{"formula": "Y2ScAlO6", "sg": "P21/c", "xc": "DFT-PBEsol", "computed largest gap near E_F [eV]": 4.524, "computed occupied-unoccupied gap [eV]": 4.524}
{"formula": "CaYO2Cl", "sg": "C2/m", "xc": "GW (G0W0@r2SCAN)", "computed largest gap near E_F [eV]": 5.754, "computed occupied-unoccupied gap [eV]": 5.754}
{"formula": "GaBNP", "sg": "Pmc21", "xc": "DFT-HSE06", "computed largest gap near E_F [eV]": 1.353, "computed occupied-unoccupied gap [eV]": 1.353}
{"formula": "BaH4O3", "sg": "Pmc21", "case": "neutral H-site vacancy (site 3 of 3), supercell of 32 atoms", "xc": "DFT-PBEsol", "remark": "doubtful", "computed largest gap near E_F [eV]": 3.311}
{"formula": "InGa7P7As", "sg": "Cm", "case": "neutral P-on-Ga antisite (site 3 of 4), supercell of 32 atoms", "xc": "DFT-r2SCAN", "computed largest gap near E_F [eV]": 0.820, "computed occupied-unoccupied gap [eV]": 0.440}
{"formula": "delafossite AgInO2", "case": "Al dopant on an Ag site, 1 of 16 replaced", "xc": "r2SCAN+D3(BJ)", "computed largest gap near E_F [eV]": 0.567, "measured": "undoped AgInO2 (3-layer polytype, R-3m): band gap 2.05 eV (powder, diffuse reflectance)"}
{"formula": "Cd3SnSe4", "sg": "I-42m", "case": "Li dopant on a Sn site, 1 of 4 replaced", "xc": "DFT-HSE06", "remark": "doubtful: a missing or small moment may come from starting with too little spin, or none", "computed largest gap near E_F [eV]": 1.179, "total spin magnetic moment of the cell [Bohr magnetons]": 0.000, "maximum local spin moment [Bohr magnetons]": 0.000}
{"formula": "akimotoite (MgSiO3)", "sg": "R-3", "case": "Te substituting for Si, 1 in 8", "xc": "DFT-HSE06", "computed largest gap near E_F [eV]": 4.662, "computed occupied-unoccupied gap [eV]": 4.662, "measured": "undoped MgSiO3 (enstatite, Pbca): band gap 8.8 eV (300 K, normal-incidence specular reflectance)"}
{"formula": "Zn8SSe7", "sg": "R3m", "xc": "DFT-HSE06", "computed largest gap near E_F [eV]": 2.354, "computed occupied-unoccupied gap [eV]": 2.354}
{"formula": "In2Ga2P3As", "sg": "Pm", "case": "neutral P-on-As antisite (next to 1 Ga and 3 In), supercell of 32 atoms", "xc": "DFT-r2SCAN", "computed largest gap near E_F [eV]": 0.964, "computed occupied-unoccupied gap [eV]": 0.964}
{"formula": "CsVS2O8", "sg": "P-3", "case": "neutral S self-interstitial, supercell of 36 atoms", "xc": "PBE0-1/3", "remark": "doubtful", "computed largest gap near E_F [eV]": 4.610}
{"formula": "KCuSe", "sg": "P63/mmc", "case": "Br dopant on a Se site, 1 of 8 replaced", "xc": "HLE16", "remark": "doubtful", "computed largest gap near E_F [eV]": 1.442}
{"formula": "MgY2SiO6", "sg": "R-3", "xc": "r2SCAN+D3(BJ)", "computed largest gap near E_F [eV]": 5.836, "computed occupied-unoccupied gap [eV]": 5.836}
{"formula": "MgNiO2", "sg": "Pmmm", "case": "Fe substituting for Ni, 1 in 8", "xc": "revPBE0", "remark": "doubtful", "computed largest gap near E_F [eV]": 3.740}
{"formula": "RbBrF2", "sg": "R-3m", "case": "Cs dopant on a Rb site, 25% Cs-doped", "xc": "DFT-HSE06", "computed largest gap near E_F [eV]": 4.699, "computed occupied-unoccupied gap [eV]": 4.699}
{"formula": "BaMgTe2O7", "sg": "Ama2", "case": "As dopant on an O site (site 1 of 5), 1 of 28 replaced", "xc": "PBE0-1/3", "computed largest gap near E_F [eV]": 3.150, "computed occupied-unoccupied gap [eV]": 3.150, "total spin magnetic moment of the cell [Bohr magnetons]": 1, "maximum local spin moment [Bohr magnetons]": 0.506}